## wolframite InTaO4 (P2/c)
r2SCAN results
thermal expansion at 300 K (a): 5.2 ppm/K
thermal expansion at 300 K (b): 3.5 ppm/K
thermal expansion at 300 K (c): 3.6 ppm/K

## vanadium monosulfide (#63)
r2SCAN results
thermal expansion at 300 K (a): 10.4 ppm/K
thermal expansion at 300 K (b): 9.6 ppm/K
thermal expansion at 300 K (c): 10.3 ppm/K

## Ga2TeS2 (I41md)
r2SCAN+rVV10 results
thermal expansion at 300 K (a): 8.6 ppm/K
thermal expansion at 300 K (b): 8.6 ppm/K
thermal expansion at 300 K (c): 9.7 ppm/K

## niobium silicide Nb3Si2 (#127)
r2SCAN results
thermal expansion at 300 K (a): 7.1 ppm/K
thermal expansion at 300 K (b): 7.1 ppm/K
thermal expansion at 300 K (c): 5.3 ppm/K

## Ti2GaC MAX phase
r2SCAN results
thermal expansion at 300 K (a): 7.4 ppm/K
thermal expansion at 300 K (b): 7.4 ppm/K
thermal expansion at 300 K (c): 7.7 ppm/K

## bismuth indium sulfide Bi4In2S9 (#165)
r2SCAN+rVV10 results
thermal expansion at 300 K (a): 9.2 ppm/K
thermal expansion at 300 K (b): 9.2 ppm/K
thermal expansion at 300 K (c): 11.6 ppm/K

## β-Cu2V2O7 (C2/c)
r2SCAN results
thermal expansion at 300 K (a): 2.3 ppm/K
thermal expansion at 300 K (b): 11.8 ppm/K
thermal expansion at 300 K (c): -6.1 ppm/K
experiment: linear thermal expansion coefficient -3.7 10⁻⁶/K (295 to 723 K, high-temperature X-ray diffraction), linear thermal expansion coefficient -9.51 10⁻⁶/K (along c, 295 to 673 K, high-temperature X-ray diffraction)

## wurtzite cadmium telluride (#186)
r2SCAN+rVV10 results
thermal expansion at 300 K (a): 4.7 ppm/K
thermal expansion at 300 K (b): 4.7 ppm/K
thermal expansion at 300 K (c): 4.3 ppm/K
experiment: CdTe (F-43m): linear thermal expansion coefficient 5 10⁻⁶/K (300 K), linear thermal expansion coefficient 4.9 10⁻⁶/K (300 K)

## monoclinic perovskite lanthanum vanadite
r2SCAN+U results
thermal expansion at 300 K (a): 10.7 ppm/K
thermal expansion at 300 K (b): 38.0 ppm/K
thermal expansion at 300 K (c): -16.7 ppm/K